Calculated properties

crystal; space group; case; theory; result; lab value
Au1 Ga2; Fm-3m; at 2.5 GPa; PBE+D3; "N(E) within ~0.2 eV of EF 0.296 states/eV per atom; mean Fermi velocity ⟨vF⟩ 11.27 10⁵ m/s"; -
Cu3 Sb1; Fm-3m; -; GGA-PBE; "N(E) within ~0.2 eV of EF 0.331 states/eV per atom; mean Fermi velocity ⟨vF⟩ 6.498 10⁵ m/s"; -
Lu1 Ru1; Pm-3m; -; GGA-PBEsol; "N(E) within ~0.2 eV of EF 1.077 states/eV per atom; mean Fermi velocity ⟨vF⟩ 4.767 10⁵ m/s; polycrystalline shear modulus in the Voigt-Reuss-Hill approximation 59.31 GPa; Young's modulus E in the Hill approximation 156.0 GPa; stiffness matrix element C11 237.0 GPa; stiffness matrix element C12 92.33 GPa"; -
Nb; Im-3m; -; GGA-PBE; "N(E) within ~0.2 eV of EF 1.475 states/eV per atom; mean Fermi velocity ⟨vF⟩ 5.728 10⁵ m/s; orientationally averaged unscreened plasma frequency 9.416 eV; direction-averaged ρλ 3.831 10⁻¹⁶ Ω m²"; plasma energy = 7.91 eV (from infrared Drude fit, optical), product of resistivity and mean free path = 3.7 10⁻¹⁶ Ω m² (the empirical constant of Goodman and Kuhn)
face-centered cubic Zr; -; -; GGA-PBE; "N(E) within ~0.2 eV of EF 1.508 states/eV per atom; mean Fermi velocity ⟨vF⟩ 4.817 10⁵ m/s"; -